LiInC in #194 by PET-OMAD-S (machine-learned potential) (remark: doubtful: the cell is unstable against strain in DFT) => C11 151.3 GPa, C12 166.1 GPa, C13 19.93 GPa, C33 33.61 GPa, C44 16.34 GPa
hexagonal GaS by AM05 (remark: it relaxed far from the starting structure; from a calculation that gave no moduli) => C11 79.9 GPa, C12 18.3 GPa, C13 0.7 GPa, C33 3.4 GPa, C44 0.0 GPa, C66 30.8 GPa [experiment: C11 122 GPa (Brillouin scattering by Polian et al.), C12 33 GPa, C13 15 GPa (β, single crystal, Brillouin scattering), C33 35.8 GPa (β, single crystal, Brillouin scattering), C44 12 GPa (single crystal), C66 44.3 GPa (Brillouin scattering by Polian et al.)]
FeGe(OH)₆ in #1 by PBE+U (remark: in the model cell's axes, which needn't be the real crystal's) => C11 142 GPa, C12 34.4 GPa, C13 36.6 GPa, C33 154 GPa, C44 36.1 GPa, C66 39.5 GPa
TiNiCu₂ in #129 by EAM (force field) (remark: doubtful: it relaxed to a cell whose proportions differ from the given one's by over 8%) => C11 114.9 GPa, C12 117.7 GPa, C13 96.82 GPa, C33 119.9 GPa, C44 76.84 GPa
CaCu in #194, constrained to the SrCu lattice by SevenNet-l3i5 (machine-learned potential) => C11 42.53 GPa, C12 19.30 GPa, C13 -1.12 GPa, C33 -1.41 GPa, C44 0.77 GPa
YZrInGa in #216 by MACE-MPA-0 (machine-learned potential) (remark: doubtful: the cell is unstable against strain in DFT) => C11 57.72 GPa, C12 74.51 GPa, C44 19.87 GPa
Cr₄Mn₂CAs in #164 by PET-OMat-S (machine-learned potential) => C11 136.6 GPa, C12 186.9 GPa, C13 96.94 GPa, C33 326.0 GPa, C44 35.98 GPa
Ra₂ZnSO₆ in #225 by HISS => C11 -40.28 GPa, C12 234.1 GPa, C44 110.4 GPa
InBSb₂ in #156 by PET-OMat-S (machine-learned potential) => C11 68.24 GPa, C12 12.52 GPa, C13 26.35 GPa, C33 89.45 GPa, C44 -23.48 GPa
2H-MoSe₂ by RPBE (remark: it relaxed far from the starting structure; from a calculation that gave no moduli) => C11 119 GPa, C12 27.9 GPa, C13 0.3 GPa, C33 1.3 GPa, C44 0.0 GPa, C66 45.5 GPa [experiment: C11 191 GPa (single crystal, micro-Brillouin light scattering), C12 49 GPa (single crystal, micro-Brillouin light scattering), C33 54.9 GPa (femtosecond pump-probe), C44 18.8 GPa (single crystal, micro-Brillouin light scattering), C66 71 GPa (single crystal, micro-Brillouin light scattering)]
Ca₂ScRuO₆ in #225 by PBEsol (remark: not the ground state; doubtful) => C11 337.8 GPa, C12 80.63 GPa, C44 -46.90 GPa